First-principles data

According to LDA, Cd2MgTe3 in I-4m2 has a cell volume per atom of 33 Å^3/atom.
According to r²SCAN, AlRu2Sc in P4/mmm has a cell volume per atom of 15 Å^3/atom.
At the r2SCAN+rVV10 level, HgTe in Pnma shows a cell volume per atom of 32 Å^3/atom. As measured, HgTe (F-43m) has a volume of 33.50 Å³/atom (diffraction).
According to HSE06+D3, Bi2HgO2Se2 in P-4m2 has a cell volume per atom of 20 Å^3/atom.
According to PBE+D3(BJ), cubic perovskite F3KZn (at 3 GPa) has a cell volume per atom of 13 Å^3/atom. Experiment gives F3KZn (Pm-3m) at ambient pressure a volume of 13.29 Å³/atom (diffraction).
At the PBEsol level, N3Na in R-3m (at 2.5 GPa) shows a cell volume per atom of 13 Å^3/atom.
According to PET-MAD-S 1.6 (machine-learned potential), stishovite (O2Si) in P4_2/mnm (+1% uniaxial strain along [110]) has a cell volume per atom of 8 Å^3/atom. As measured, unstrained O2Si (P42/mnm) has a volume of 7.75 Å³/atom (diffraction).
At the r²SCAN level, CuGe6La2 in Amm2 shows a cell volume per atom of 21 Å^3/atom.
At the r2SCAN+rVV10 level, Ca4O3 in R-3m shows a cell volume per atom of 17 Å^3/atom.
According to PBE+D3(BJ), N2SiZn in P3m1 (-1% biaxial strain in the (10-10) plane) has a cell volume per atom of 10 Å^3/atom.
At the PET-MAD-S 1.6 (machine-learned potential) level, InN2Sc in P-4m2 shows a cell volume per atom of 15 Å^3/atom.
According to LDA, Al2InN4Y in I-4 has a cell volume per atom of 13 Å^3/atom.
According to r²SCAN, Co2InZr2 in P4/mbm has a cell volume per atom of 17 Å^3/atom.
At the r²SCAN level, F4IKO in P2_1/m shows a cell volume per atom of 20 Å^3/atom.
According to r²SCAN, Th2ReTc2Al in Cmcm has a cell volume per atom of 20 Å^3/atom.
According to r²SCAN, NaCaVO4 in P21 (no spin) has a cell volume per atom of 15 Å^3/atom. In the lab, NaCaVO4 (Cmcm) shows a volume of 13.80 Å³/atom (diffraction).
At the vdW-DF3-opt2 level, DyLiS2 in P6_3mc shows a cell volume per atom of 20 Å^3/atom.
At the GFN1-xTB (tight binding) level, zinc-blende AlAs in F-43m (-1.2% uniaxial strain along [110]) shows a cell volume per atom of 22 Å^3/atom. Experimentally, unstrained AlAs (F-43m) has a volume of 22.67 Å³/atom (diffraction).
At the r2SCAN+rVV10 level, LaAu2 in Imma (no spin) shows a cell volume per atom of 24 Å^3/atom.
According to r²SCAN, BaB2O4 in Aea2 has a cell volume per atom of 14 Å^3/atom. Experimentally, BaB2O4 (R3c) has a volume of 13.88 Å³/atom (223 K, diffraction).
According to PBEsol, NaCa3N in P3m1 has a cell volume per atom of 29 Å^3/atom.
According to r2SCAN+rVV10, F4Ni5O8V2 in P-1 has a cell volume per atom of 11 Å^3/atom.
At the r²SCAN level, LaRhIn2 in Cmcm shows a cell volume per atom of 23 Å^3/atom. Experimentally, LaRhIn2 (Cmcm) has a volume of 22.85 Å³/atom (diffraction).
According to r2SCAN+rVV10, K3VO4 in I-42m has a cell volume per atom of 18 Å^3/atom. In the lab, it shows a volume of 17.82 Å³/atom (diffraction).
According to r²SCAN, Ba2NaPt in R-3m has a cell volume per atom of 46 Å^3/atom.
At the r2SCAN+D4 level, GaH2N in P-3m1 shows a cell volume per atom of 11 Å^3/atom.
At the r2SCAN+rVV10 level, MnS in P6_3/mmc shows a cell volume per atom of 17 Å^3/atom. Experiment gives MnS (F-43m) a volume of 21.95 Å³/atom (diffraction).
At the PBE level, GaSb-I (at 0.5 GPa) shows a cell volume per atom of 30 Å^3/atom.
According to PBE, C2Cl2Y2Zr in R-3m has a cell volume per atom of 20 Å^3/atom.
At the r²SCAN level, NiZr3 in Cmcm shows a cell volume per atom of 20 Å^3/atom.
According to PET-OMat-S (machine-learned potential), AlB2N2P in P3m1 (-0.75% biaxial strain in the (0001) plane) has a cell volume per atom of 10 Å^3/atom.
At the r2SCAN+rVV10 level, AcAsSTe3 in P4/nmm shows a cell volume per atom of 29 Å^3/atom.